Simulation summary

We ran PBEsol ΔSCF, scaled to measurement on Gd$_{10}$Lu$_{3}$Sc$_{3}$O$_{24}$ [R-3] (site: Gd1) and found that its predicted lowest Ce³⁺ 4f → 5d excitation energy is 2.08 eV.

We ran PBEsol ΔSCF, scaled to measurement on LiSr$_{2}$Mg$_{2}$AlN$_{4}$ [P2$_{1}$/m] and found that its predicted lowest Ce³⁺ 4f → 5d excitation energy is 1.95 eV.

When Na3GdI3Br3 [Cm] is calculated with r2SCAN+U ΔSCF, scaled to measurement, the predicted lowest Ce³⁺ 4f → 5d excitation energy is 3.24 eV.

We ran PBEsol ΔSCF, scaled to measurement on NaAcN$_{2}$H$_{2}$ [C2/m] and found that its predicted lowest Ce³⁺ 4f → 5d excitation energy is 2.48 eV.